Calculated properties

1. orthorhombic ordered Hf₀.₂₅Zr₀.₅Ti₀.₂₅O₂ [C222], +1.5% (010) biaxial strain: PBEsol cell volume per atom 13.5 Å³/atom
2. CaRu2O6 [P-31m]: r²SCAN cell volume per atom 12.7 Å³/atom
3. monoclinic Na₅USe₅ [C2/m]: r2SCAN+rVV10 cell volume per atom 27.2 Å³/atom
4. tetragonal Sr₃Ni₂O₆ [I4/mmm]: r2SCAN+U cell volume per atom 13.2 Å³/atom
5. rhombohedral NaN₃ [R-3m]: PBEsol cell volume per atom 14.6 Å³/atom
6. tetragonal Ti₄Rh₈NiPd₃ [I4/mmm]: r²SCAN cell volume per atom 14.0 Å³/atom
7. CsErZnTe3 [Cmcm]: PBEsol cell volume per atom 34.6 Å³/atom; vs experimental value: volume 35.01 Å³/atom (153 K, diffraction)
8. CsSnF2Br [Cm]: PBEsol cell volume per atom 29.7 Å³/atom